Computed values

- NaCsAsCl₆ [P312]: r2SCAN+rVV10 average atomic basin volume of cesium from Bader analysis 38.9 Å3, average atomic basin volume of sodium from Bader analysis 9.0 Å3, average atomic basin volume of arsenic from Bader analysis 11.8 Å3, average atomic basin volume of chlorine from Bader analysis 33.4 Å3
- CoAu3Al6 [P3m1]: DFT-r2SCAN Re(ε) at 633 nm 8.1, imaginary relative permittivity (2nk) at 633 nm 24
- Zn₄Mg₂SeS₄Te [P3]: DFT-PBEsol enthalpy of formation -0.90 eV atom⁻¹
- PbSb₂Te₄ [R3̄m]: r2SCAN and r2SCAN+rVV10 maximum polar-mode LO frequency ω_LO 163 1/cm
- Mn2Pt9Sn [P4/mmm]: DFT-r2SCAN free-carrier plasma frequency 4.18 eV, RMS Fermi velocity 3.84 ×10⁵ m/s, ρλ 12.0 ×10⁻¹⁶ Ω m², ω_p,min 3.70 eV, largest principal value of ω_p 4.40 eV, ρλ product along the best axis 11.0 ×10⁻¹⁶ Ω m²
- P6/mmm LaGa2(0001) on P63/mmc GaSe(0001): r2SCAN+rVV10 shortest film–substrate distance 2.97 Å, interfacial dipole -1.08 eV
- Al₂Mg₂Tm₃ [Cmmm]: DFT-r2SCAN unscreened Drude ħω_p 3.44 eV, lowest bare plasma energy over all polarisations 2.62 eV, lowest plasmon frequency 13.35 eV, Q_LSP (−ε′/ε″) at 633 nm 0.17, fraction of incident sunlight absorbed by an opaque specimen 40 %, visible light transmittance of a 10 nm film 27 %
- Au₅Ti₂As₂ [P2₁/m]: r2SCAN+rVV10 volume 17.5 Å³ per atom
- Ba2Lu2O5 [P4/mmm]: DFT-HSE06 optical permittivity ε_opt 3.76, refractive index n 1.94, Δn 0.022, below-bandgap Fresnel reflectance 0.102, electronic polarizability 17.7 Å³ per formula unit
- Sc6Rh5Cu [Immm]: DFT-r2SCAN zz component of the Cu electric-field-gradient tensor in its principal axis system 0.52 ×10²¹ V/m², asymmetry parameter η of the Cu EFG tensor 0.31, modulus of the copper nuclear quadrupole coupling e²Qq/h 2.74 MHz, position of the highest-frequency peak in the copper NQR spectrum 1.39 MHz
- InPd₄Mg₅ [P4/mmm]: DFT-r2SCAN average atomic basin volume of magnesium from Bader analysis 5.9 Å3, average atomic basin volume of palladium from Bader analysis 27.0 Å3, average atomic basin volume of indium from Bader analysis 32.9 Å3
- Sn₂Pd₃Ag₂ [R3m], lattice parameters set to Mg₂Pd₃Sn₂ values: DFT-PBEsol electrical resistivity at 300 K 11.4 μΩ cm
- Y4PTe3 [Cmmm]: r2SCAN+rVV10 mean ε2 over 800–2500 nm (interband only, no Drude term) 15
- CsAgHfSe3 [P21/m], elements: metals: r2SCAN+rVV10 lowest energy change on exchanging the positions of two dissimilar atoms 1.56 eV
- Al₄Cu₂Sc₃ [C2/m]: DFT-r2SCAN ε″ (interband, 0.5 eV) 76, ε″ (interband, 0.75 eV) 38, ε″ (interband, 1 eV) 29, ε″ (interband, 1.25 eV) 27, ε″ (interband, 1.5 eV) 19, ε″ (interband, 2 eV) 12
- VBaSe₃ [Pm3̄m]: PBEsol+DMFT largest persistent d-electron local moment in the paramagnet 1.248 Bohr magnetons, largest instantaneous d-shell moment m_inst 2.156 Bohr magnetons, mass enhancement m*/m 1.761
- InIr₂Sr₂ [C2/c]: DFT-r2SCAN DOS at E_F 0.53 per eV per atom
- NiCo2Te4 [Fd-3m]: DFT-r2SCAN elastic stiffness C11 154 GPa, elastic stiffness C12 59.8 GPa, elastic stiffness C44 41.6 GPa
- Ga₅PtPdSr [Imm2]: DFT-r2SCAN ε″ (interband, 0.5 eV) 39, ε″ (interband, 0.75 eV) 45, ε″ (interband, 1 eV) 39, ε″ (interband, 1.25 eV) 37, ε″ (interband, 1.5 eV) 36, ε″ (interband, 2 eV) 21
- ilmenite-type magnesium metatitanate, nickel dopant on a magnesium site (NiMg): r2SCAN with HSE06 band edges (remark: further charges may be stable) (−1/0) level relative to the valence band maximum 4.56 eV, (−1/0) level's depth below the conduction band minimum 0.75 eV
- NbFeMg₃₀O₃₂ [P4/mmm]: r2SCAN+U magnetization 0.019 T
- Cu₂BaTe₂ [Pnma]: r2SCAN+rVV10 energy separation ΔE to the next valence band 0.16 eV
- AmSiF7 [P21]: DFT-r2SCAN width of the fully spin-polarized energy window below the VBM 3.24 eV, CBM offset between the two spin channels 2.61 eV
- Hf4VS6Se4 [P3m1]: rVV10 net magnetic moment μ 0.07 μB per atom
- VAg₂I₃O₁₁ [Pbca]: PBE+U computed E_gap 1.12 eV
- Ga₅Co₂Zr [I4/mmm]: DFT-r2SCAN magnetization 0.083 T, spin polarization P at the Fermi energy 4 %
- Cu4Si2Te5S [Cm]: PET-OMat-S (machine-learned potential) VRH shear modulus G 23.86 GPa, Young's modulus (Voigt–Reuss–Hill average) 62.53 GPa, maximum phonon frequency at Γ (simulation cell) 347.5 1/cm, energy relative to the composition-weighted average of Cu₂SiS₃ and Cu₂SiTe₃ in their Imm2 forms 37.05 meV/atom, ν_H 0.310, polycrystalline longitudinal sound velocity 3.991 km s⁻¹
- Si₂₉.₁P₃.₆O₆₇.₃ glass: r2SCAN+rVV10 (remark: a learned potential made the glass) electronic contribution to the dielectric constant 2.20, total static dielectric constant 3.97
- NaTlI2 [R3m]: DFT-PBEsol electron effective mass m* 0.28 m0
- Ag₄BaTe₃ [P4/mmm], (102)-oriented surface, Ag termination above AgTe, from the bulk band edges: DFT-HSE06 E_vac − E_VBM 4.66 eV
- strontium yttrium tantalate (Sr₂YTaO₆) [P2₁/c]: r2SCAN, corrected for spin-orbit coupling computed minimum direct band gap 4.42 eV [measured: band gap = 4.7 eV (powder, diffuse reflectance)]
- CrW₄V₅ [P4/mmm], (110)-oriented surface, 6.4 Å slab: DFT-HSE06 computed E_gap 0.00 eV